HgCd7Te8 (F-43m), at 300 K by r2SCAN+rVV10 → cubic forces at classical thermal displacements percent of harmonic 26, four phonon percent of heat carrying phonons scattering 32
Sb3TeSe2 (P-3m1) by r2SCAN+rVV10 → bulk modulus 34 GPa
Ba2Zn5In (Cmcm) by r2SCAN → interband ε2 (0.5 eV) 95, interband ε2 (0.75 eV) 63, interband ε2 (1 eV) 38, interband ε2 (1.25 eV) 30, interband ε2 (1.5 eV) 21, interband ε2 (2 eV) 11
Ba2SrAl2As4 (C2/m), n-type carriers by r2SCAN + SOC (remark: The undoped crystal's own electrons and holes change the coefficient by 10 μV/K or more up to 10¹⁸ per cm³ at 600 K and up to 10¹⁹ at 900 K, and the second set's often at heavier doping and lower temperature too. Those values hang on the gap, and on giving electrons and holes the same relaxation time. r2SCAN usually makes a gap too narrow. HSE06 gives these bands a gap of 0.76 eV) → highest power factor over relaxation time (with a coefficient of at least 100 microvolt per K, 300 K) 4.4 ×10¹⁰ W/(m K² s), highest power factor over relaxation time (with a coefficient of at least 100 microvolt per K, 600 K) 15 ×10¹⁰ W/(m K² s)
Mn3Co20B6 (Fm-3m), (111) surface, terminated by Co over MnCo6 by r2SCAN → work function 4.66 eV
InGaTeO6 (P-31c), at 600 K by r2SCAN → frequency below which heat is carried in 100 nm grains (50%) 92 cm-1, frequency below which heat is carried in 100 nm grains (90%) 242 cm-1
ordered W0.25Mo0.75SeTe (P3m1), +3.38% shear, axes [1-100] and [11-20] by optB88-vdW → energy relative to the unstrained cell 4.577 meV/atom, shear stress 1.754 GPa
Ba2PdScO6 (Fm-3m) by r2SCAN → elastic constant (C11) 274 GPa, elastic constant (C12) 88.9 GPa, elastic constant (C44) 85.4 GPa
CoPuO4 (Cmmm) by r2SCAN+U → sizes of spin moments (with spin-orbit coupling, Co) 2.52 μB, sizes of spin moments (with spin-orbit coupling, Pu) 1.88 μB
Sr2BeSb2 (I-42d), (100) surface by r2SCAN+rVV10 → surface ionization energy 3.65 eV
NaAgP2O6 (C2/c) by r2SCAN → volume 12.4 Å³/atom
CdGe2O5 (P-1) by r2SCAN → density 6.24 g/cm³, energy above competing phases 7 meV/atom, cohesive energy 4.58 eV/atom
ordered BaTe0.2Se0.8 (Immm) by r2SCAN+D3(BJ) → mean electronic relative permittivity 4.885, long-wavelength refractive index (mean over directions) 2.210
amorphous Zn56Ge22Ga14Zr8 oxide by r2SCAN+rVV10 (remark: a learned potential made the glass) → density 5.144 g/cm³, Young's modulus 88.874 GPa, mean coordination of the cations 4.518, mean bond length 1.945 Å, formation energy -1.891 eV/atom
ordered AgTe0.5Se0.5 (Cm) by r2SCAN + SOC (remark: The undoped crystal's own electrons and holes change the coefficient by 10 μV/K or more up to 10²¹ per cm³ at 300 K, up to 10²¹ at 600 K and up to 10²¹ at 900 K, and the second set's often at heavier doping and lower temperature too. Those values, of which some even have their sign reversed, hang on the overlap, and on giving electrons and holes the same relaxation time. r2SCAN can close a real gap. HSE06 gives these bands no gap) → undoped Seebeck coefficient with scattering by density of states (300 K) -7 μV/K, undoped Seebeck coefficient with scattering by density of states (600 K) -13 μV/K, undoped Seebeck coefficient with scattering by density of states (900 K) -16 μV/K
AlSnSbO6 (P-31c) by r2SCAN → electron Frohlich coupling 1.17, electron polaron binding 92 meV, electron polaron mass 0.34 m_e, mean longitudinal polar phonon 78 meV
Ti6C5 (C2/m) by r2SCAN → rms displacement at 298 K (Ti, a) 0.051 Å, rms displacement at 298 K (Ti, b) 0.050 Å, rms displacement at 298 K (Ti, c) 0.051 Å, rms displacement at 298 K (C, a) 0.058 Å, rms displacement at 298 K (C, b) 0.058 Å, rms displacement at 298 K (C, c) 0.058 Å
a-Ta0.54Ti0.36Hf0.1O2.27 by r2SCAN+rVV10 (remark: a learned potential made the glass) → density 6.70 g/cm³
ilmenite-type CaSnO3, under biaxial strain of -1% in the (0001) plane by r2SCAN+D3(BJ)-ATM → mean electronic relative permittivity 3.554, long-wavelength refractive index (mean over directions) 1.885, birefringence (extraordinary less ordinary index) -0.071
ZrMn2P2 (I4/mmm) by r2SCAN (remark: metallic, and in good metals electrons carry most of the heat) → bulk over shear modulus 1.67, longitudinal sound speed 6.16 km/s, transverse sound speed 3.56 km/s, mean sound speed 3.95 km/s, Debye temperature 492 K, minimum lattice thermal conductivity 1.3 W/(m K)
Ba5Pt2O9 (P321), O-site vacancy, 6g (0.18, 0.49, 0.47), in the defect's most favourable growth limit by r2SCAN with HSE06 band edges (remark: further charges may be stable) → formation energy with Fermi level in mid gap 1.16 eV
La2MgIn3 (Fmmm) by r2SCAN → interband ε2 (0.5 eV) 42, interband ε2 (0.75 eV) 27, interband ε2 (1 eV) 26, interband ε2 (1.25 eV) 20, interband ε2 (1.5 eV) 30, interband ε2 (2 eV) 20
a-Si0.78Al0.22OxNy (N/(N+O) = 0.37) by HSE06 (remark: a learned potential made the glass) → computed gap with tail states 4.815 eV
Ir2NiGa (Fm-3m) by r2SCAN → colour CIELAB (L*) 81, colour CIELAB (a*) -1, colour CIELAB (b*) 1, colour CIELAB (C*) 1
ScAgSn (P-62m) by r2SCAN → states at the Fermi level per eV per atom of its element (Sc 3d) 0.40, states at the Fermi level per eV per atom of its element (Ag 4d) 0.018, states at the Fermi level per eV per atom of its element (Sn 5s) 0.003, states at the Fermi level per eV per atom of its element (Sn 5p) 0.084
ZrGeO4 (Cmmm) by rigid-ion Morse (force field) (remark: without LO-TO splitting) → highest zone-center phonon 956 cm-1 [experiment: ZrGeO4 (I41/a): highest zone-centre phonon 802 cm⁻¹ (powder, Raman spectroscopy)]
Pm-3m SmRh(110)/P2_1 Te2O5(10-1) interface, lattice match 3 by r2SCAN+rVV10 with HSE06 band edges (remark: this method failed a lab check: a barrier's change between two metals on one substrate; 4f levels left out) → electron barrier 0.192 eV, hole barrier 3.14 eV
InAs/InAs0.8125P0.1875 on InAs0.8125P0.1875(001) by HSE06 + SOC → electron barrier from the first layer into the second 0.086 eV, hole barrier from the first layer into the second 0.093 eV, computed first layer's gap 0.306 eV, computed second layer's gap 0.484 eV
NaBS2O8 (P2/c), Si-for-B substitution by HSE06 → transition level above valence band (+1/-1) 4.73 eV, transition level below conduction band (+1/-1) 3.51 eV
KSr2AcSe4 (P2/m) by r2SCAN+rVV10 → mean Bader charge (K) 0.78 e, mean Bader charge (Sr) 1.51 e, mean Bader charge (Ac) 2.00 e, mean Bader charge (Se) -1.45 e
Nb2VC (P6_3/mmc) by r2SCAN+SOC → magnetic moment 0.51 μB/atom
4H-SiC (P6_3mc), Ga–H complex (Ga_{Si}–H_{i}) by HSE06 → net spin moment (charge 0) 0 μB, net spin moment (charge -2) 0 μB